Calculations on ordered W$_{0.75}$Mo$_{0.25}$Te$_{2}$ [P$\bar{6}$m2, no. 187] with r²SCAN + SOC (remark: The undoped crystal's own electrons and holes change the coefficient by 10 μV/K or more up to 10¹⁸ per cm³ at 600 K and up to 10¹⁹ at 900 K, and the second set's often at heavier doping and lower temperature too. Those values hang on the gap, and on giving electrons and holes the same relaxation time. r2SCAN usually makes a gap too narrow) yield an intrinsic Seebeck coefficient at 600 K with DOS scattering of 372 uV/K and an intrinsic Seebeck coefficient at 900 K with DOS scattering of 246 uV/K.

With r2SCAN, we obtain for AuGeS$_{3}$Sc [Cmcm, no. 63] a calculated slope of the minimum direct gap vs. ln(V/V$_{0}$) of 2.82 eV and a hydrostatic bulk modulus of 52.6 GPa.

Calculations on Ca$_{3}$Ge$_{2}$Pd$_{2}$ [Pbcm, no. 57] with r2SCAN yield an EFG tensor eigenvalue V$_{zz}$ for Pd of 15.4 ×10²¹ V/m², a palladium electric field gradient (EFG) asymmetry parameter of 0.42, a Pd quadrupolar coupling magnitude of 245 MHz and a position of the highest-frequency peak in the palladium NQR spectrum of 71.3 MHz.

Calculations on Nb4CN [C2/m] with r2SCAN yield an avg. Bader vol. (Nb) of 15.5 Å^3, an avg. Bader vol. (C) of 11.1 Å^3 and an avg. Bader vol. (N) of 10.2 Å^3.

With r2SCAN, we obtain for BaO$_{2}$Pd [Pnma, no. 62] a theoretical density of 6.09 g cm⁻³, a formation energy ΔE$_{cp}$ relative to the most competing phases of -15 meV per atom and a cohesive energy of 4.78 eV/atom.

With r2SCAN, we obtain for HKO$_{10}$P$_{3}$Sm [P$\bar{1}$, no. 2] an electron DOS mass m$_{de}$ of 0.54 m₀, an effective DOS N$_{c}$ (T = 300 K) of 1e+19 cm⁻³, a splitting between the lowest and second-lowest conduction bands of 0.51 eV, a hole effective mass m$_{p}$* of 7.8 m₀, an effective hole mass for density of states calculations of 6.1 m₀ and a valence band effective density of states N$_{v}$ at 300 K of 3.8e+20 cm⁻³.

With r2SCAN, we obtain for WRe3Be8 [P3m1] an unscreened plasma frequency of 5.06 eV, an rms electron group velocity at E$_{F}$ of 6.36 ×10⁵ m/s, a figure of merit ρ$_{0λ}$ of 12.7 ×10⁻¹⁶ Ω m², a minimum plasma frequency of 4.59 eV, a maximum Drude plasma frequency of 5.88 eV and a product of resistivity and electron mean free path along the most favourable axis of 9.86 ×10⁻¹⁶ Ω m².

Calculations on MgSrTe$_{2}$ [R$\bar{3}$m, no. 166] with PBEsol yield a softest optical mode frequency at q = 0 (negative if unstable) of 82.20 cm-1, a mean electronic dielectric constant ε$_{∞}$ of 7.426, a lattice thermal conductivity at 300 K, averaged over x, y and z of 2.401 W m⁻¹ K⁻¹, a κ$_{L}$ (⊥ c, 300 K) of 2.127 W m⁻¹ K⁻¹, a κ$_{ph}$ ∥ c at 300 K of 2.949 W m⁻¹ K⁻¹ and a κ$_{l}$,avg (300 K, no isotope scattering) of 2.430 W m⁻¹ K⁻¹.

Calculations on HgS$_{2}$Ta [R$\bar{3}$m, no. 166] with r²SCAN+rVV10 yield an absorption cross section per unit volume of a small sphere in water from 400 to 700 nm of 20 μm²/μm³ and an absorption cross section per unit volume of a small sphere in water from 700 to 1350 nm of 6.4 μm²/μm³.

Calculations on Na$_{2}$PtSe$_{2}$ [Cmc2$_{1}$, no. 36] with r2SCAN yield an avg. Bader vol. (Na) of 9.8 Å^3, an avg. Bader vol. (Pt) of 26.4 Å^3 and an avg. Bader vol. (Se) of 33.4 Å^3.

Calculations on MoNi$_{5}$Ti$_{6}$ [Immm, no. 71] with r2SCAN yield a worst-axis ρ$_{0λ}$ of 16.5 ×10⁻¹⁶ Ω m².

With r2SCAN, we obtain for AgAl$_{5}$ [Pmmm, no. 47] a direction-averaged Drude plasma frequency of 9.464 eV and a ρ$_{0λ}$ averaged over transport directions of 7.125 10⁻¹⁶ Ω m².

With r2SCAN, we obtain for hcp Co [P6$_{3}$/mmc, no. 194] a density of states N(E) averaged over approximately E$_{F}$ ± 0.2 eV of 0.789 states/eV per atom, a spin polarisation near the Fermi level of -68.95 %, a G$_{H}$ of 80.15 GPa, a Young's modulus E in the Hill approximation of 214.5 GPa, a stiffness matrix element C11 of 330.9 GPa and a stiffness matrix element C12 of 218.3 GPa. Experiment gives Co (P63/mmc) a shear modulus of 77 GPa (polycrystal, 298 K), a Young's modulus of 210 GPa (in tension), a C11 of 307 GPa (hcp) and a C12 of 165 GPa (single crystal, 300 K).

Calculations on Rh$_{2}$SnY$_{5}$ [I4/mcm, no. 140] with r2SCAN yield an ε′(633 nm) of -1.3 and an ε$_{2}$ at 633 nm of 18.

Calculations on HfLa$_{2}$O$_{5}$ [Pnma, no. 62] with r2SCAN yield a Froehlich coupling parameter of the electron polaron of 2.16, a polaron binding energy for electrons of 140 meV, a polaron mass for electrons of 0.90 m₀ and a ⟨ħω_LO⟩ of 63 meV.

Calculations on GaRh$_{2}$SnSr [P4/nmm, no. 129] with r2SCAN yield an unscreened plasma frequency of 3.75 eV, an rms electron group velocity at E$_{F}$ of 4.94 ×10⁵ m/s, a figure of merit ρ$_{0λ}$ of 18.0 ×10⁻¹⁶ Ω m², a minimum plasma frequency of 3.09 eV, a maximum Drude plasma frequency of 4.04 eV and a product of resistivity and electron mean free path along the most favourable axis of 15.4 ×10⁻¹⁶ Ω m².

Calculations on GaGe$_{2}$Y [P4/mmm, no. 123] with r2SCAN yield a nearest-neighbour Ga–Ge distance of 3.01 Å and a nearest-neighbour Y–Ge distance of 3.01 Å.

Calculations on Al$_{2}$GaP$_{3}$ [P3m1, no. 156] with HSE12 yield a calculated smallest direct gap of 3.211 eV.

With r2SCAN, we obtain for LaYGa2 [P4/mmm] an average Bader charge of La of 1.17 e, an average Bader charge of Y of 1.48 e and an average Bader charge of Ga of -1.32 e.

Calculations on BrSb$_{2}$Se [R$\bar{3}$m, no. 166] with r²SCAN+D4 yield a K$_{0}$ of 22 GPa.

Calculations on a hafnium dopant on a zirconium site in Mo$_{2}$O$_{8}$Zr [C2/m, no. 12] (1 in 4) with MS1 (remark: doubtful: it includes the strain energy of another functional's geometry) yield an energy of substitution of -0.83 eV.

Calculations on AgCdGaSSe$_{2}$ [P1, no. 1] with HSE06 yield an average volume per atom of 25.3 Å³/atom.

With r²SCAN+rVV10, we obtain for In$_{15}$S$_{8}$Se$_{16}$W [Cm, no. 8] (remark: the magnetic order is undecided) a site magnetic moment (max.) of 1.34 μ_B, a μ$_{0M}$ of 0.03 T and a ferromagnetic stabilization energy relative to the lowest competing magnetic order of 0.0 meV per magnetic atom.

With r²SCAN+rVV10, we obtain for SiO$_{2}$(100) (I$\bar{4}$2d) with an orthorhombic BaZnF$_{4}$(010) overlayer a minimum distance across the interface d$_{min}$ of 1.61 Å.